Calculations on gamma-TaON with GW (G0W0 from r²SCAN) yield a calculated minimum direct energy gap of 3.75 eV, a VBM quasiparticle weight Z of 0.77, a QP weight at the CBM of 0.79, a calculated Eg (with SOC) of 3.50 eV and a calculated lowest direct bandgap including spin-orbit interaction of 3.70 eV. In experiments on it, the smallest direct gap is 2.59 eV (powder, optical) and the band gap is 2.03 eV (powder, optical). Calculations on orthorhombic ScSI (Pmmn, orthorhombic) with B3LYP (remark: it relaxed far from the starting structure) yield a calculated minimum direct energy gap of 3.29 eV. Calculations on Ba3Sn2S7 (P21/c) with HSE06 hybrid DFT yield a calculated minimum direct energy gap of 3.33 eV and a calculated Eg (with SOC) of 3.31 eV. With HSE06 hybrid DFT, we obtain for Cd2Ge2AsP3 (C2) a calculated minimum direct energy gap of 1.43 eV. With HSE06 hybrid DFT, we obtain for monoclinic ordered Bi₂Te₁.₅Se₁.₅ (Cm, monoclinic) a calculated minimum direct energy gap of 0.66 eV and a calculated Eg (with SOC) of 0.20 eV. Calculations on orthorhombic KIn(TeO₃)₂ (Pnma, orthorhombic) (with r2SCAN cell and atomic positions) with DD-RSH-CAM with spin-orbit coupling yield a calculated minimum direct energy gap of 5.37 eV. Calculations on rhombohedral Ca₃Bi₂Te₆ (R-3m, rhombohedral) with HSE06 hybrid DFT yield a calculated minimum direct energy gap of 1.35 eV and a calculated Eg (with SOC) of 0.25 eV. Calculations on monoclinic SrLaCuGaO₅ (Cm, monoclinic) with HSE06 hybrid DFT yield a calculated minimum direct energy gap of 3.70 eV. Calculations on rhombohedral Sr₄N₂ICl (R-3m, rhombohedral) with HSE06 hybrid DFT yield a calculated minimum direct energy gap of 2.87 eV, a calculated Eg (with SOC) of 2.86 eV and a calculated lowest direct bandgap including spin-orbit interaction of 2.86 eV. With HSE06 hybrid DFT, we obtain for orthorhombic CaGeN₂ (Pbca, orthorhombic) a calculated minimum direct energy gap of 4.01 eV, a ρ of 4.39 g/cm³ and a decomposition energy (negative if stable) of 18 meV/atom. Calculations on Zn2Mo3O8 (P63mc) with PBE0 yield a calculated minimum direct energy gap of 3.76 eV. As measured, it has a smallest direct gap of 1.9 eV (single crystal, photoelectrochemical photocurrent spectrum). With HSE06 hybrid DFT, we obtain for FeN2F2 (C2/m) a calculated minimum direct energy gap of 4.24 eV. Calculations on OsC6N4H8Cl4 (P-1) with HSE06 hybrid DFT yield a calculated minimum direct energy gap of 1.83 eV. With HSE06 hybrid DFT, we obtain for CsZnPO4 (Pnma) a calculated minimum direct energy gap of 5.98 eV and a calculated Eg (with SOC) of 5.98 eV. With HSE06 hybrid DFT, we obtain for rhombohedral LiPaNSe (R-3m, rhombohedral) (remark: HSE06's gap comes out well under the semilocal one, so its electrons may have settled in another state) a calculated minimum direct energy gap of 0.24 eV. Calculations on orthorhombic ordered Hf₀.₅Ti₀.₅O₂ (P2₁2₁2, orthorhombic) with HSE06 hybrid DFT yield a calculated minimum direct energy gap of 4.34 eV, a calculated Eg (with SOC) of 4.34 eV and a calculated lowest direct bandgap including spin-orbit interaction of 4.34 eV. Measurements on Hf0.5Ti0.5O2 (orthorhombic, Pbcn) find an optical gap of 3.42 eV (film, annealed, indirect allowed transition, XPS Hf:Ti 0.38:0.62, optical absorption). With HSE06 hybrid DFT, we obtain for Sr2GaTaO6 (I4/m) a calculated minimum direct energy gap of 5.69 eV. With r²SCAN+rVV10, we obtain for K2ReI2Cl4 (I4/mmm) a calculated minimum direct energy gap of 1.88 eV and a calculated Eg (with SOC) of 1.54 eV. Calculations on tetragonal Fr₂PdI₂Cl₄ (I4/mmm, tetragonal) with r²SCAN+rVV10 yield a calculated minimum direct energy gap of 1.13 eV, a calculated Eg (with SOC) of 0.74 eV and a calculated lowest direct bandgap including spin-orbit interaction of 0.93 eV. With HSE06 hybrid DFT, we obtain for Si2As2O7 (P-1) a calculated minimum direct energy gap of 6.02 eV and a calculated Eg (with SOC) of 6.02 eV. With HSE06 hybrid DFT, we obtain for monoclinic AgCuGaF₆ (C2/c, monoclinic) a calculated minimum direct energy gap of 3.41 eV. With HSE06 hybrid DFT, we obtain for K2Pb2TeS2 (C2/m) a calculated minimum direct energy gap of 1.46 eV, a calculated Eg (with SOC) of 1.01 eV and a calculated lowest direct bandgap including spin-orbit interaction of 1.01 eV. With r2SCAN meta-GGA, we obtain for monoclinic Cu₂Al₂SeS₃ (C2, monoclinic) a calculated minimum direct energy gap of 2.03 eV. With HSE06 hybrid DFT, we obtain for ZnTiN2 (P3m1) a calculated minimum direct energy gap of 2.53 eV, a ρ of 5.56 g/cm³ and a decomposition energy (negative if stable) of 49 meV/atom. Calculations on cubic TiPo₃O₈ (Ia-3, cubic) with HSE06 hybrid DFT yield a calculated minimum direct energy gap of 4.34 eV, a calculated Eg (with SOC) of 3.72 eV, a ρ of 8.26 g/cm³ and a decomposition energy (negative if stable) of 24 meV/atom. With HSE06 hybrid DFT, we obtain for C9H10CoO9 (P-1) a calculated minimum direct energy gap of 3.79 eV. With HSE06 hybrid DFT, we obtain for tetragonal NaTlHgF₆ (P4₂nm, tetragonal) a calculated minimum direct energy gap of 3.77 eV, a calculated Eg (with SOC) of 3.37 eV and a calculated lowest direct bandgap including spin-orbit interaction of 3.62 eV. With r²SCAN+rVV10, we obtain for PbInBrF2 (P21/m) a calculated minimum direct energy gap of 2.79 eV and a calculated Eg (with SOC) of 2.43 eV. Calculations on Tl2TiSi3O9 (P63/m) with HSE06 hybrid DFT yield a calculated minimum direct energy gap of 4.36 eV and a calculated Eg (with SOC) of 4.25 eV. With r2SCAN meta-GGA, we obtain for monoclinic Li₂Sc₂NpS₆ (C2/m, monoclinic) a calculated minimum direct energy gap of 1.46 eV and a calculated Eg (with SOC) of 1.31 eV. With HSE06 hybrid DFT, we obtain for Ti2Pd2GaBi (I-42d) a calculated minimum direct energy gap of 0.69 eV, a calculated Eg (with SOC) of 0.67 eV and a calculated lowest direct bandgap including spin-orbit interaction of 0.67 eV. With HSE06 hybrid DFT, we obtain for orthorhombic Sr(ClO₃)₂ (Fdd2, orthorhombic) a calculated minimum direct energy gap of 7.25 eV and a calculated Eg (with SOC) of 7.10 eV.